Calculated properties

[DFT-PBEsol] BaCaMn₂O₆ (space group C222₁): ρ_calc = 5.50 g/cc
[DFT-PBEsol] HgF₂ (space group Fm-3m), at 6 GPa: theoretical lowest direct bandgap = 0.757 eV
[DFT-PBEsol] IrCu (space group P4/mmm): E_form = 0.28 eV per atom
[PBE0@PBE] half-Heusler LiZnN, +3% biaxial strain in the (111) plane, other dimensions held (remark: doubtful: a single step from semilocal orbitals may not be sound here): theoretical energy gap = 2.07 eV; vs experiment: unstrained LiZnN (F-43m): band gap = 1.91 eV (at an unstated temperature)